cubic Mn2MoAl (Fm-3m, No. 225) / r2SCAN / magnetisation: 1.07 T / spin polarisation at Fermi level: -15 %
orthorhombic Ca3AlP3 (Pnma, No. 62) / HSE06 / theoretical least direct gap: 1.56 eV / theoretical band gap with spin-orbit coupling: 1.56 eV
trigonal ordered CuGa0.5Al0.5O2 (P-3m1, No. 164), neutral O vacancy, O-rich limit / r2SCAN / defect formation energy: 5.0 eV
monoclinic Ca2BiScO6 (P2_1/c, No. 14), for T = 300 K / r2SCAN / lattice thermal conductivity (a): 3.9 W/(m K) / lattice thermal conductivity (b): 3.9 W/(m K) / lattice thermal conductivity (c): 4.2 W/(m K)
cubic Ba2PtFeZn6 (Fm-3m, No. 225), pressurized to 8 GPa / PET-MAD-S 1.6 (machine-learned potential) / volume: 20 Å³ per atom
tetragonal Rh4Ga3Sn (I4/mmm, No. 139) / r2SCAN / nearest neighbours (Rh–Ga): 2.59 Å / nearest neighbours (Rh–Sn): 2.72 Å
SrB2S4 (P21/c), S vacancy, site 4e at 0.37 0.6 0.83 / r2SCAN with HSE06 band edges (remark: further charges may be stable) / unpaired electrons (charge +2): 0.00 / unpaired electrons (charge 0): 0.00 / unpaired electrons (charge -1): 1 / unpaired electrons (charge -2): 0.00
orthorhombic ScNiP (Pnma, No. 62) / r2SCAN+SOC (remark: The undoped crystal's own electrons and holes change the coefficient by 10 μV/K or more up to 10²⁰ per cm³ at 300 K, up to 10²⁰ at 600 K and up to 10²¹ at 900 K, and the second set's often at heavier doping and lower temperature too. Those values, of which some even have their sign reversed, hang on the overlap, and on giving electrons and holes the same relaxation time. r2SCAN can close a real gap. HSE06 gives these bands no gap) / undoped Seebeck coefficient (300 K): -36 μV/K / undoped Seebeck coefficient (600 K): -34 μV/K / undoped Seebeck coefficient (900 K): -40 μV/K
monoclinic PtI3 (C2/c, No. 15), O substitutional on I, crystallographic site 8f, atomic coordinates (0.14, 0.1, 0.12) / HSE06 / transition level above valence band (0/-1): 0.60 eV / transition level below conduction band (0/-1): 0.40 eV
Gd2GeO5 (P21/c) / r2SCAN / bulk over shear modulus: 2.38 / longitudinal sound speed: 4.99 km/s / transverse sound speed: 2.59 km/s / mean sound speed: 2.90 km/s / Debye temperature: 361 K / minimum lattice thermal conductivity: 0.99 W/(m K)
tetragonal TaV2W3 (P4/mmm, No. 123) / r2SCAN / interband ε2 (0.5 eV): 39 / interband ε2 (0.75 eV): 26 / interband ε2 (1 eV): 26 / interband ε2 (1.25 eV): 23 / interband ε2 (1.5 eV): 24 / interband ε2 (2 eV): 22
tetragonal RhCu4Al5 (P4/m, No. 83) / PET-OMAD-S (machine-learned potential) (remark: doubtful: it relaxed to a cell whose proportions differ from the given one's by over 8%) / lowest optical phonon at the zone centre (negative if imaginary): 99.99 cm⁻¹
Hf2Ti2N (Cmmm) / SG4 / theoretical band gap: 0.0 eV
rhombohedral AgCuBr6 (R-3, No. 148) / r2SCAN / lowest optical phonon at the zone centre (negative if imaginary): 25.14 cm⁻¹
rhombohedral TiPt6Bi (R-3m, No. 166), non-spin-polarized / r2SCAN / volume: 17 Å³ per atom
3R-YCuO2, under uniaxial strain of +2% in the [11-20] direction / r2SCAN / lattice constant c: 16.92 Å / density: 4.950 g/cm³ / mean distance to the nearest neighbour: 1.925 Å / shortest distance from Y to its first shell of neighbours: 2.277 Å / longest distance from Y to its first shell of neighbours: 2.298 Å / mean transverse strain: -0.480 % [expt.: unstrained YCuO2 (3-layer polytype, R-3m): a = 3.53, c = 17.13 Å (powder)]